With r2SCAN, we obtain for Pd4Cu5Al (P-1) a resistivity times mean free path along worst axis of 14.8 ×10⁻¹⁶ Ω m².
With r²SCAN + spin-orbit coupling, we obtain for BiCr(PO4)2 (P-3m1) an orbital moments (spins along a, Cr) of -0.034 μB.
With r2SCAN, we obtain for ZnZrNb2O8 (P2) an elastic constant (C44) of 56.8 GPa, an elastic constant (C55) of 86.1 GPa, an elastic constant (C66) of 28.9 GPa, an elastic constant (C15) of -1.3 GPa, an elastic constant (C25) of -16.7 GPa and an elastic constant (C35) of 9.2 GPa.
With HSE06, we obtain for interstitial Ru in wurtzite AlN (P63mc) a transition level above valence band (+3/+2) of 0.41 eV, a transition level below conduction band (+3/+2) of 5.19 eV, a transition level above valence band (+2/+1) of 3.44 eV, a transition level below conduction band (+2/+1) of 2.16 eV, a transition level above valence band (-1/-2) of 4.89 eV and a transition level below conduction band (-1/-2) of 0.71 eV.
Calculations on Sn7C (P-4m2) with BEEF-vdW yield a density of states within about 0.4 eV of the Fermi level of 0.273 states/eV per atom.
With r²SCAN+rVV10, we obtain for SnGe5Te7 (Cmc21) a volume of 28 Å³/atom.
With r2SCAN, we obtain for Mg5Ga2Sn (I4/mcm) a plasma frequency of 4.78 eV, a rms Fermi velocity of 6.94 ×10⁵ m/s, a resistivity times mean free path of 16.6 ×10⁻¹⁶ Ω m², a lowest plasma frequency of 4.65 eV, a highest plasma frequency of 5.02 eV and a resistivity times mean free path along best axis of 16.3 ×10⁻¹⁶ Ω m².
Calculations on NiSnTe2 (R-3m) with PBEsol yield a lowest optical phonon at the zone centre (negative if imaginary) of 74.24 cm⁻¹, a resistivity from phonons at 300 K (in the basal plane) of 17.23 μΩ cm, a resistivity from phonons at 300 K (along c) of 14.22 μΩ cm, an electron-phonon coupling constant λ of 0.654 and an electrons' mean free path at 300 K of 5.737 nm.
With r²SCAN+U, we obtain for V6O11 (Cmcm) a mean Bader charge (V) of 2.13 e and a mean Bader charge (O) of -1.16 e.
With PBEsol, we obtain for AgCu2SbSe4 (I-42m) an elastic constant C33 of 78.08 GPa, an elastic constant C44 of 24.97 GPa, a Poisson's ratio (Hill average) of 0.370, a longitudinal speed of sound in a polycrystal of 3.866 km/s, a transverse speed of sound in a polycrystal of 1.756 km/s and an elastic Debye temperature of 205.7 K.
With r²SCAN+rVV10, we obtain for RbSrVSe4 (P2_1/m) a mean Bader charge (Rb) of 0.83 e, a mean Bader charge (Sr) of 1.53 e, a mean Bader charge (V) of 1.42 e and a mean Bader charge (Se) of -0.94 e.
With r²SCAN+U, we obtain for Sr2MnAlO5 (Ima2) an electron mass (along b) of 0.38 m_e and an electron mass (along c) of 0.45 m_e.
With r²SCAN with HSE06 band edges, we obtain for Sb on Ge's site in Al2Ge2O7 (C2/c) a zero phonon line (hole capture at charge 0) of 3.68 eV, a relaxation energy (hole capture at charge 0) of 1.54 eV, a mean phonon energy (hole capture at charge 0) of 62 meV, a lower bound on the Huang Rhys factor (hole capture at charge 0) of 24.7, a classical barrier to nonradiative capture (hole capture at charge 0) of 0.74 eV and an emission peak if radiative (hole capture at charge 0) of 2.14 eV.
With SCAN, we obtain for Rh2ZnGe (P4/mmm) a density of states within about 0.2 eV of the Fermi level of 0.363 states/eV per atom and a mean Fermi velocity of 4.751 10⁵ m/s.
Calculations on Ba2Pt6GaP (R-3m) with r2SCAN yield an electrons per atom (filled shells, Ba 5p) of 6.0, a band centre from the Fermi level (filled shells, Ba 5p) of -13.38 eV, an electrons per atom (filled shells, Pt 5d) of 9.1, a band centre from the Fermi level (filled shells, Pt 5d) of -3.06 eV, an electrons per atom (filled shells, Ga 4s) of 1.2 and a band centre from the Fermi level (filled shells, Ga 4s) of -7.42 eV.
Calculations on In3GaP3Sb (R3m) (under uniaxial strain of -3% in the [1-100] direction) with PET-OMat-S (machine-learned potential) yield a lowest optical phonon at the zone centre (negative if imaginary) of 36.20 cm⁻¹.
With r2SCAN, we obtain for BaTi2P2O (P4/mmm) a bulk modulus of 84 GPa.
With r²SCAN+rVV10, we obtain for Tl2CaSnCl6 (R3) a distance to the next valence band of 0.86 eV.
Calculations on anatase (titanium(IV) oxide) (under uniaxial strain of -0.8% in the [001] direction) with LDA yield a volume of 11 Å³/atom. Experiment gives unstrained TiO2 (I41/amd) a volume of 11.36 Å³/atom (diffraction).
Calculations on BiGaAlSe4 (P4/nnc) (at T = 600 K) with r²SCAN+rVV10 yield a median free path (heat carriers) of 37 nm, a median speed (heat carriers) of 1.7 km/s and a median lifetime (heat carriers) of 21 ps.
With r²SCAN+U shifted to the HSE06 gap, we obtain for CoV3Sb2(PO4)6 (P1) a calculated onset above band gap of 0.02 eV, an onset of direct absorption at 10 per μm of 1.60 eV, a direct absorption at 589 nm of 0.00 per μm and an efficiency of an ideal solar cell 0.5 μm thick by direct absorption of 15.6 %.
Calculations on CsAlPo2 (C2/c) with r²SCAN shifted to the HSE06 gap + spin-orbit coupling yield a calculated onset above band gap of 0.13 eV, an onset of direct absorption at 10 per μm of 2.38 eV, a direct absorption at 589 nm of 1.5 per μm and an efficiency of an ideal solar cell 0.5 μm thick by direct absorption of 20.7 %.
Calculations on MoPd4 (R-3m) with MACE-MPA-0 (machine-learned potential) yield a volume of 15 Å³/atom.
With PBEsol, we obtain for TaTi3Pt2Al6 (P3m1) a reflectance at 589 nm of 55.71 %, a refractive index at 589 nm of 3.043, an extinction coefficient at 589 nm of 3.337, a refractive index at 193 nm of 1.570 and an extinction coefficient at 193 nm of 2.534.
With r²SCAN+rVV10, we obtain for non-crystalline 44.4B2O3–14.3Al2O3–28.6MgO–12.7SiO2 (mol%) (remark: a learned potential made the glass) a harmonic heat capacity (100 K) of 0.298 J/(g K), a harmonic heat capacity (150 K) of 0.470 J/(g K), a harmonic heat capacity (200 K) of 0.619 J/(g K), a harmonic heat capacity (250 K) of 0.747 J/(g K), a harmonic heat capacity (300 K) of 0.854 J/(g K) and a harmonic heat capacity (400 K) of 1.02 J/(g K).
With r²SCAN + spin-orbit coupling, we obtain for hole carriers in MgSnTeO6 (P321) (remark: The holes are so heavy that they may hop rather than move in bands, which the calculation assumes) a Seebeck coefficient at 300 K (doping 1e+18 per cm³) of 813 μV/K, a Seebeck coefficient at 300 K (doping 1e+19 per cm³) of 615 μV/K, a Seebeck coefficient at 300 K (doping 1e+20 per cm³) of 416 μV/K and a Seebeck coefficient at 300 K (doping 1e+21 per cm³) of 214 μV/K.
Calculations on a complex of a Ti dopant on an Al site and a Zn dopant on an Al site in α-aluminum(III) oxide with PBE0 yield a transition level above valence band (+2/+1) of 0.51 eV, a transition level above valence band (+1/0) of 0.89 eV, a transition level above valence band (0/-1) of 5.00 eV and a transition level above valence band (-1/-2) of 7.22 eV.
Calculations on NaBa3NpO6 (R-3c) with r2SCAN yield a site moments (Np) of 1.83 μB and a site moments (O) of -0.04 μB.
With an optimally tuned hybrid (PBE-based, with a spin-orbit correction), we obtain for Mg2Sn2AsP3 (C2) a calculated excess of the least direct gap over the band gap, by the optimally tuned hybrid of 0.00 eV.
Calculations on the Cd6SnO8(110) surface (Fm-3m) with r2SCAN yield a surface energy of 1.4 J/m2.
Calculations on Rb3RhH6 (Fm-3m) (under an applied pressure of 6 GPa) with HSE06+BSE yield a refractive index at 589 nm with excitons of 2.060.
Calculations on Co5Ni (C2/m) with r2SCAN yield a shear modulus of 98.6 GPa, a Young's modulus of 256 GPa, a Poisson ratio of 0.30, a density of 9.10 g/cm³, a hydrostatic bulk modulus of 209 GPa and a universal anisotropy index of 1.7.